Computed values

[DFT (r2SCAN)] CaTiNi2 in No. 123: ε2^inter(3 eV) = 13, ε2^inter(5 eV) = 5.1
[r2SCAN+SOC] Ag2ZnCdInGa in No. 6, superlattice, 2/2 stacking (remark: doubtful: the cells may differ in a second way, such as a distortion that only some of them made, so their differences needn't come from the stated change): average DOS within approximately ±0.4 eV of the Fermi level = 0.244 states/eV per atom
[DFT (r2SCAN)] P2Te4O13 in P21/c: r²SCAN energy gap without spin-orbit interaction = 3.69 eV
[r2SCAN with spin–orbit coupling] wakefieldite (YVO4): spin splitting ΔEVB = 0.00 meV, valence-band spin-splitting coefficient α = 0.00 eV Å, spin splitting of the conduction band = 0.00 meV, conduction-band spin-splitting coefficient α = 0.00 eV Å
[DFT (r2SCAN)] Y2SiO4(CO3) in P-1, (010) surface, ending in O (out of OC) over C (out of OC) and O: surface relaxation Δz of the outer O atoms (relative to the slab center, outward positive) = -0.19 Å
[DFT (r2SCAN)] TmCuS2 in No. 62: F_vib including zero-point energy at 50 K = 32 meV per atom, F_vib including zero-point energy at 100 K = 28 meV per atom, F_vib including zero-point energy at 200 K = 8 meV per atom, F_vib including zero-point energy at 298 K = -22 meV per atom, F_vib including zero-point energy at 600 K = -158 meV per atom, F_vib including zero-point energy at 1000 K = -397 meV per atom
[DFT (r2SCAN)] OsBeGe(110) slab in No. 107: surface energy σ = 2.0 J m-2
[hybrid DFT (HSE06)] Ba3Zr2S7 in Cmcm: calculated minimum vertical gap between the valence and conduction bands = 1.78 eV; vs experimental value: Ba3Zr2S7 (P42/mnm): band gap 1.28 eV (single crystal, 295 K, photoluminescence peak)